DFT-r2SCAN run on Ni8NbSc3 [R3m] finished: closest Ni–Ni contact distance = 2.38 Å, distance between the nearest niobium and nickel atoms = 2.77 Å, distance between the nearest scandium and nickel atoms = 2.80 Å
DFT-r2SCAN run on Mg2C3 [C2/m] finished: average Bader volume per Mg atom = 5.3 Å3, average Bader volume per C atom = 14.5 Å3
DFT-r2SCAN run on Sn4CuPd2Co [P3m1], cell parameters taken from CoAu2CuSn4 finished: mean nearest-neighbour distance = 2.658 Å, mean bond length between the Pd site and its 8 nearest neighbours = 2.787 Å
r2SCAN+U run on Co2MgAgF8 [Amm2] finished: critical temperature for antiferromagnetic order = 46 K, TMF = 88 K, paramagnetic Curie temperature θp = -22 K, spin wave (SW) bandwidth WSW = 83 meV, spin-wave velocity along the fastest direction = 4.0 km s⁻¹, smallest spin wave velocity = 1.4 km s⁻¹
an estimate of Ce³⁺'s light (PBEsol ΔSCF and a learned potential's force constants) run on ZrLa2O5 [Pnma] finished: estimated ΔE_Stokes(Ce³⁺) = 0.56 eV, estimated PL linewidth of each Ce(III) doublet component at room temperature = 317 meV
r2SCAN0 run on RbMgBiCl6 [P312], at 1.5 GPa finished: strong-absorption onset (α = 10 μm⁻¹) = 6.093 eV, R at 589 nm = 7.777 %, index of refraction n for 589 nm light = 1.774, extinction coefficient k at 589 nm = 0.000, index of refraction n for 193 nm light = 2.616, extinction coefficient k at 193 nm = 0.877
DFT-r2SCAN run on RhTiHf [P4/mmm] finished: imaginary part of the interband dielectric function at 3 eV = 15, imaginary part of the interband dielectric function at 5 eV = 9.5
r2SCAN with HSE06 band edges run on Sn2Zn2AsP3 [C2], Li(Zn) defect, in the growth environment that most promotes this defect finished: formation energy with the Fermi level at midgap = 0.44 eV